DFT results

| Crystal | Space group | experimental value | Theory | Remark | Result |
|---|---|---|---|---|---|
| amorphous Te65As15Ge10Sb10 | - | - | r²SCAN+D3 | a learned potential made the glass | energy of formation (E_form) 0.063 eV per atom |
| SrCa2WN4 | Pmn21 | SrCa2WN4 (Pbca): volume 16.82 Å³/atom (diffraction) | DFT-r2SCAN | - | volume 18 Å3/atom |
| Li4SeO5 | C2/c | - | DFT-r2SCAN | - | root-mean-square displacement of lithium atoms along a at 298 K 0.112 Å; u_rms(Li) along b at 298 K 0.108 Å; Li c-axis RMS displacement at 298 K 0.108 Å; root-mean-square displacement of selenium atoms along a at 298 K 0.061 Å; u_rms(Se) along b at 298 K 0.068 Å; Se c-axis RMS displacement at 298 K 0.067 Å |
| Sc2Ir4GaAl | P4/mmm | - | DFT-r2SCAN | metallic, and in good metals electrons carry most of the heat | ratio of bulk modulus to shear modulus 1.91; longitudinal sound velocity v_L 5.22 km/s; S-wave velocity V_S 2.90 km/s; average sound velocity 3.23 km/s; Debye temperature 390 K; minimum lattice thermal conductivity 1.0 W m⁻¹ K⁻¹ |